Calculated properties

Crystal  Symmetry  expt.  Functional  Remark  Result
zinc monosulfide (ZnS)  P3m1, trigonal  ZnS (P63mc): volume 19.81 Å³/atom (diffraction)  Stillinger-Weber (force field)  -  V/N 19.7 A^3/atom
Pd8CuTe2  Immm  -  r2SCAN  -  lightness in the CIE L*a*b* color space 82; redness (a*) -2; CIELAB yellow-blue coordinate b* 5; CIELAB chroma C* 6
Sr2CoFeO6  I4/mmm, tetragonal  -  r2SCAN+U  -  V/N 11.4 A^3/atom
Rh2CuSb  Fm-3m, cubic  -  r2SCAN  elastically unstable  crystal density 11.1 g/cm^3